DFT-PBEsol gives BiInK2I4Br2 (#1) a longitudinal sound speed in the polycrystalline material of 2.184 km s⁻¹, a transverse elastic wave velocity in the polycrystal of 1.026 km s⁻¹ and a ΘD (elastic) of 98.55 K.
DFT-PBEsol predicts that intermetallic Pd6SnPb (#225) has a longitudinal sound speed in the polycrystalline material of 4.486 km s⁻¹, a transverse elastic wave velocity in the polycrystal of 2.210 km s⁻¹ and a ΘD (elastic) of 292.7 K.
DFT-PBEsol predicts that Ca4H7F (#215) has a longitudinal sound speed in the polycrystalline material of 6.953 km s⁻¹, a transverse elastic wave velocity in the polycrystal of 4.146 km s⁻¹ and a ΘD (elastic) of 581.8 K.
DFT (r2SCAN) predicts that intermetallic Mn2Ni3Cu (#123) has a longitudinal sound speed in the polycrystalline material of 5.606 km s⁻¹, a transverse elastic wave velocity in the polycrystal of 3.053 km s⁻¹ and a ΘD (elastic) of 448.8 K.
PET-OMat-S (machine-learned potential) gives intermetallic Fe2CoSn (#216) a longitudinal sound speed in the polycrystalline material of 5.067 km s⁻¹, a transverse elastic wave velocity in the polycrystal of 2.722 km s⁻¹ and a ΘD (elastic) of 381.9 K.
PET-OMat-S (machine-learned potential) predicts that ZrCu4Cd (F-43m) (on the lattice of ZrCu4Zn) has a longitudinal sound speed in the polycrystalline material of 5.180 km s⁻¹, a transverse elastic wave velocity in the polycrystal of 2.712 km s⁻¹ and a ΘD (elastic) of 375.8 K.
DFT-PBEsol predicts that Lu2Pd2Ge (Immm) has a longitudinal sound speed in the polycrystalline material of 3.842 km s⁻¹, a transverse elastic wave velocity in the polycrystal of 1.769 km s⁻¹ and a ΘD (elastic) of 221.9 K.
MACE-MPA-0 (machine-learned potential) predicts that intermetallic NbCu3 (#221) (at the lattice parameters of NbRu3) has a longitudinal sound speed in the polycrystalline material of 4.170 km s⁻¹, a transverse elastic wave velocity in the polycrystal of 1.695 km s⁻¹ and a ΘD (elastic) of 231.4 K.
SevenNet-l3i5 (machine-learned potential) predicts that intermetallic SrAuBi (#216) has a longitudinal sound speed in the polycrystalline material of 2.413 km s⁻¹, a transverse elastic wave velocity in the polycrystal of 0.674 km s⁻¹ and a ΘD (elastic) of 72.92 K.
DFT-PBEsol gives Ru2Mo2VTi3N4 (#5) (remark: doubtful: it relaxed to a cell whose proportions differ from the given one's by over 8%) a longitudinal sound speed in the polycrystalline material of 7.020 km s⁻¹, a transverse elastic wave velocity in the polycrystal of 3.820 km s⁻¹ and a ΘD (elastic) of 563.7 K.
DFT-PBEsol predicts that the hafnium palladium telluride HfPdTe4 (#164) has a longitudinal sound speed in the polycrystalline material of 2.941 km s⁻¹, a transverse elastic wave velocity in the polycrystal of 1.698 km s⁻¹ and a ΘD (elastic) of 187.9 K.
PET-MAD-S 1.6 (machine-learned potential) gives NaCl-type GaTe a longitudinal sound speed in the polycrystalline material of 3.804 km s⁻¹, a transverse elastic wave velocity in the polycrystal of 2.114 km s⁻¹ and a ΘD (elastic) of 239.1 K. Experiment gives GaTe (monoclinic, C2/m) a Debye temperature of 158 K.
DFT-PBEsol gives the scandium gallium oxide Sc6Ga2O (#225) a longitudinal sound speed in the polycrystalline material of 5.910 km s⁻¹, a transverse elastic wave velocity in the polycrystal of 3.341 km s⁻¹ and a ΘD (elastic) of 421.6 K.
DFT-PBEsol gives cubic SrCl2 a longitudinal sound speed in the polycrystalline material of 4.282 km s⁻¹, a transverse elastic wave velocity in the polycrystal of 2.172 km s⁻¹ and a ΘD (elastic) of 240.1 K. Experimentally, it has a longitudinal speed of sound of 4.284 km/s (fluorite, single crystal, 298 K, isotropic Hill average from single-crystal elastic constants, Brillouin scattering), a transverse speed of sound of 2.25 km/s (195 K, orientational average) and a Debye temperature of 235.7 K (fluorite, 300 K, from elastic constants, from Hill average velocities, pulse ultrasonic elastic constants).
PET-OMat-S (machine-learned potential) gives Cu2Ag (Fd-3m) a longitudinal sound speed in the polycrystalline material of 4.223 km s⁻¹, a transverse elastic wave velocity in the polycrystal of 2.055 km s⁻¹ and a ΘD (elastic) of 285.4 K.
PET-OMAD-S (machine-learned potential) predicts that MgScPtAg (F-43m) has a longitudinal sound speed in the polycrystalline material of 4.155 km s⁻¹, a transverse elastic wave velocity in the polycrystal of 2.012 km s⁻¹ and a ΘD (elastic) of 261.0 K.
DFT-PBEsol predicts that cubic antiperovskite Sr3SiO (Pm-3m) has a longitudinal sound speed in the polycrystalline material of 5.104 km s⁻¹, a transverse elastic wave velocity in the polycrystal of 3.159 km s⁻¹ and a ΘD (elastic) of 355.8 K.
DFT-PBEsol predicts that intermetallic Zr6Cr3Ir2Au (#65) has a longitudinal sound speed in the polycrystalline material of 4.832 km s⁻¹, a transverse elastic wave velocity in the polycrystal of 2.355 km s⁻¹ and a ΘD (elastic) of 305.6 K.
DFT-PBEsol gives the magnesium cobalt germanide MgCo2Ge (#123) a longitudinal sound speed in the polycrystalline material of 6.011 km s⁻¹, a transverse elastic wave velocity in the polycrystal of 3.292 km s⁻¹ and a ΘD (elastic) of 477.9 K.
PET-OMat-S (machine-learned potential) predicts that Ta7Fe (Im-3m) has a longitudinal sound speed in the polycrystalline material of 3.861 km s⁻¹, a transverse elastic wave velocity in the polycrystal of 1.547 km s⁻¹ and a ΘD (elastic) of 201.8 K.